Compound & Space group & System & Method & Remark & Result & measured \\
\hline
F6 Hg1 K1 Pd1 & C2 & - & r²SCAN & - & other spins edge below the valence band top 0.93 eV; other spins edge above the conduction band bottom 0.32 eV & - \\
C$_{27}$H$_{20}$Br$_2$O$_3$ & P1 & - & r2SCAN+rVV10 & - & electrons per atom (filled shells, Br 4p) 5.0; band centre from the valence band top (filled shells, Br 4p) -2.09 eV & - \\
K2PbPuCl8 & Pmmm & - & r2SCAN+rVV10 & - & sizes of spin moments (with spin-orbit coupling, Pu) 3.78 μB; net spin moment (with spin-orbit coupling) 3.86 μB per formula unit & - \\
CaAu2(SO4)4 & C2/m & - & r²SCAN & - & calculated least direct gap with spin-orbit coupling 2.40 eV & - \\
Br8 Rb6 Zn1 & R-3 & - & r2SCAN+rVV10 shifted to the HSE06 gap & - & onset of direct absorption at 1 per μm 4.72 eV; calculated onset above band gap 0.03 eV; onset of direct absorption at 10 per μm 5.05 eV; direct absorption at 589 nm 0.00 per μm; efficiency of an ideal solar cell 0.5 μm thick by direct absorption 0.0 % & - \\
Cr1 Mo2 S4 Se2 & R3m & - & r²SCAN & - & mean spins with what they induce (Cr) 1.54 μB & - \\
ordered Mg$_{0.25}$Hg$_{0.75}$Se & I-42m & hole-type charge carriers & r2SCAN+SOC & The undoped crystal's own electrons and holes change the coefficient by 10 μV/K or more up to 10¹⁹ per cm³ at 600 K and up to 10²⁰ at 900 K, and the second set's often at heavier doping and lower temperature too. Those values, of which some even have their sign reversed, hang on the gap, and on giving electrons and holes the same relaxation time. r2SCAN usually makes a gap too narrow. HSE06 gives these bands a gap of 0.69 eV & Seebeck coefficient at 300 K (doping 1e+18 per cm³) 504 μV/K; Seebeck coefficient at 300 K (doping 1e+19 per cm³) 319 μV/K; Seebeck coefficient at 300 K (doping 1e+20 per cm³) 144 μV/K; Seebeck coefficient at 300 K (doping 1e+21 per cm³) 56 μV/K & - \\
Sb1 Si1 Te3 & R-3 & at 300 K & r2SCAN+rVV10 & - & lattice thermal conductivity (a) 2.6 W/(m K); lattice thermal conductivity (b) 2.6 W/(m K); lattice thermal conductivity (c) 0.74 W/(m K) & thermal conductivity 1 W/(m K) (polycrystal, 310 K, less the electrons' part) \\